Computed values

DFT-PBEsol gives Ga1 N3 Sc2 (I4/mmm) a lowest optical phonon frequency at Γ (imaginary shown as negative) of 55.04 cm^-1. DFT-PBE gives B3 O6 Sb1 (Cc) a volumetric mass density of 1.68 g/cm³, a ΔE vs. competing phases of 15 meV atom⁻¹ and a cohesive energy per atom of 6.13 eV atom⁻¹. DFT-r2SCAN gives CaCu5-type LaNi5 (P6/mmm) a formation energy of -0.23 eV atom⁻¹. As measured, it has a formation enthalpy of -158.9 kJ/mol (298 K). DFT-HSE06 predicts that O6 Sb1 Sc1 Zn2 (R3) has a computed bandgap of 4.57 eV. r2SCAN+U gives Li1 Mn1 O4 P1 (Pc) (element: Li) an avg. E_bind of Li in the lattice of 4.19 eV atom⁻¹, a V_avg for 100% Li extraction of 4.19 V, a volume expansion on Li insertion, relative to the empty host of 15.2 %, an energy above the convex hull of competing phases for the host emptied of all lithium of 105 meV atom⁻¹ and an energy relative to competing phases after complete removal of lithium of 105 meV atom⁻¹. DFT-r2SCAN predicts that Nd2 O4 (C2/m) has a volumetric mass density of 6.70 g/cm³ and a ΔE vs. competing phases of -59 meV atom⁻¹. DFT-PBEsol gives P-Ti3AlC an a-axis lattice constant of 4.143 Å, a volumetric mass density of 4.265 g/cm³, a mean nearest-neighbour (NN) spacing of 2.243 Å and an average distance between Al and its 12 nearest neighbours of 2.929 Å. Experimentally, it has a = 4.156 Å (perovskite). DFT-PBE gives B7 Ni2 P11 (Imm2) a bulk modulus of 154 GPa. DFT-r2SCAN predicts that La2 O6 S1 (C2/c) has a hole self-trapping energy of 0.76 eV and a depth of the in-gap state of the self-trapped hole of 2.13 eV. DFT-r2SCAN gives N2 Sc1 Zr1 (P4/mmm) (1 + 1 superlattice) a phonon-limited basal-plane resistivity at 300 K of 11.21 micro-ohm cm, a phonon-limited resistivity along the c axis at 300 K of 10.44 micro-ohm cm, an electron-phonon coupling parameter of 0.424 and an electron mean free path λ (300 K) of 10.46 nm. r2SCAN+U gives rutile MnF2 a volumetric mass density of 3.89 g/cm³. In the lab, it shows a density of 3.98 g/cm³ (given as specific gravity). DFT-PBE predicts that H3 Ti2 (Pn-3m) has a magnetic moment of 0.00 μB per atom. DFT-PBEsol gives nickeline (NiAs) (P63/mmc) (+1% biaxial strain in the (11-20) plane) an a-axis lattice constant of 3.616 Å, a c lattice constant of 4.991 Å, a volumetric mass density of 7.941 g/cm³, a mean nearest-neighbour (NN) spacing of 2.421 Å, a shortest Ni–neighbor distance in the first coordination shell of 2.421 Å and a maximum first-shell Ni–neighbour separation r_max of 2.495 Å. Experiment gives unstrained NiAs (niccolite, P63/mmc) a = 3.618, c = 5.034 Å (298 K, X-ray diffraction) and a density of 7.8 g/cm³. HSE06@PBE gives NaNCO (R3m) (-1% biaxial strain in the (0001) plane) a computed bandgap of 5.96 eV. DFT-r2SCAN predicts that Rh1 Zr1 (Pnma) has a Fermi velocity of 4.13 10⁵ m/s. DFT-PBEsol predicts that hexagonal WC (P-6m2) (at 2.5 GPa) has a room-temperature resistivity of 10.8 micro-ohm cm. In the lab, WC (P-6m2) at ambient pressure shows a resistivity of 19.2 μΩ cm (printed as conductivity). SCAN gives Br4 Cl2 Cs2 Sn1 (I4/mmm) a CBM effective mass of 0.47 m0. DFT-PBEsol gives Ge3 Si1 (P3m1) (-1.5% biaxial strain in the (0001) plane) a G_H of 54.29 GPa, a Hill Young's modulus E_H of 133.9 GPa, a stiffness matrix element C11 of 168.9 GPa, a stiffness matrix element C12 of 50.81 GPa, a stiffness matrix element C13 of 31.56 GPa and a stiffness matrix element C33 of 186.5 GPa. DD-RSH-CAM with spin-orbit coupling predicts that K2NiF4-type Ba2PbO4 has a computed bandgap of 3.34 eV. When Ba2PbO4 (I4/mmm) is measured, the band gap is 1.7 eV (tetragonal, powder). PET-MAD-S 1.6 (machine-learned potential) gives Ag1 Cu1 Ru1 Ti1 (I-4m2) a bulk modulus of 158 GPa. DFT-r2SCAN gives K1 Mo1 O6 V1 (Cm) a magnetic moment of 0.00 μB per atom. r2SCAN+D4 predicts that C6H2O2Cl2 (P2_1/c) has an average volume per atom of 13.1 Å^3/atom. As measured, it has a volume of 13.34 Å³/atom (90 K, diffraction). GW (G₀W₀@PBEsol) predicts that Li1 P1 Zn1 (F-43m) has a computed bandgap of 1.77 eV. Experimentally, it has a band gap of 2.04 eV (direct). PBE0@PBE predicts that Hf3 S8 Zr1 (P-3m1) has a computed minimum vertical band gap of 2.473 eV. DFT-r2SCAN predicts that Ga2 Nb1 Ti3 (P-3m1) has a formation energy of -0.47 eV atom⁻¹. DFT-r2SCAN predicts that Y2Co2GeC (Immm) has a volumetric mass density of 6.26 g/cm³, a ΔE vs. competing phases of 62 meV atom⁻¹, a cohesive energy per atom of 5.34 eV atom⁻¹ and a N(E_F) of 0.51 per eV per atom. the study of a defect (r2SCAN+rVV10, against HSE06's band edges) gives an interstitial H atom (H(i)) in Cs1 K1 S2 (P6_3/mmc) a ΔH_f of the defect at E_F = E_VBM + E_g/2 in its most favorable growth limit of 0.73 eV. DFT-r2SCAN gives Al1 Ca1 Zn1 (P6_3/mmc) a volumetric mass density of 3.36 g/cm³, a ΔE vs. competing phases of 40 meV atom⁻¹, a cohesive energy per atom of 2.68 eV atom⁻¹ and a N(E_F) of 0.36 per eV per atom. MACE-MPA-0 (machine-learned potential) predicts that RuMo (R-3m) (on the lattice of RuRh) (remark: without LO-TO splitting) has a maximum zone-center phonon frequency (no LO-TO splitting) of 168 cm^-1. r2SCAN+U predicts that Fe1 O6 P2 (C2/c) has a largest atomic magnetic moment of 3.48 μ_B, a magnetisation μ_0M of 0.00 T and an energy of the lowest non-ferromagnetic order relative to the ferromagnetic state of -2 meV per magnetic atom. DFT-r2SCAN gives TiMn4ZnGa2 (I41/amd) an average volume per atom of 14.2 Å^3/atom. PBE0@PBE predicts that zinc-blende ZnSe (F-43m) (+1.5% biaxial strain in the (001) plane) has a computed minimum vertical band gap of 2.985 eV. When unstrained ZnSe (zincblende, F-43m) is measured, the band gap is 2.82 eV (0 K).